1. PbHfS3 (R3c, No. 161): r²SCAN, of the electrons alone, at long wavelengths optical anisotropy Δn 0.191, real part of the refractive index 3.115
2. LaCuOS (P4/nmm, No. 129): DFT-r2SCAN mass density 6.15 g/cc, energy relative to the most stable decomposition products -21 meV per atom, E_coh per atom 5.67 eV/atom [experiment: density = 6.14 g/cm³ (measured density)]
3. NaZnF3 (Pm-3m): PET-OMAD-S (machine-learned potential) (remark: without LO-TO splitting) ω_max(Γ) 470 cm^-1
4. KH4F5 (P422): r²SCAN+rVV10 mass density 1.83 g/cc, energy relative to the most stable decomposition products 32 meV per atom, E_coh per atom 3.47 eV/atom [experiment: KH4F5 (scheelite type, I41/a): density = 1.7 g/cm³ (single crystal, X-ray density, single-crystal X-ray diffraction)]
5. Cu3Au-type TiPt3: DFT-r2SCAN (remark: without LO-TO splitting) ω_max(Γ) 171 cm^-1
6. LiFe3O6 (R3, No. 146): DFT-r2SCAN E_form -1.6 eV/atom
7. B2 YAu (Pm-3m): DFT-r2SCAN DOS near EF (about ±0.2 eV) 0.524 states/eV per atom, average Fermi velocity 6.925 10⁵ m/s
8. NaSrFeF6 (P-31c): r²SCAN+U cell volume per atom 15 A^3/atom [experiment: NaSrFeF6 (P212121): volume = 14.51 Å³/atom (diffraction)]
9. Mg2FeGeO6 (Cc, No. 9): DFT-r2SCAN maximum local magnetic moment 2.79 μ_B, saturation magnetisation μ_0M_s 0.00 T, magnetic energy difference ΔE = E_other − EFM (lowest-energy other order) -128 meV per magnetic atom
10. RbBF4 (F-43m): DFT-r2SCAN E_form -3.2 eV/atom [experiment: RbBF4 (Pnma): formation enthalpy = -1880 kJ/mol]
11. PtPdGe2 (P2_1/m, No. 11): DFT (LDA) DOS near EF (about ±0.2 eV) 0.260 states/eV per atom
12. PdSe2I6 (P-1): DFT-HSE06 calculated minimum direct band gap 1.73 eV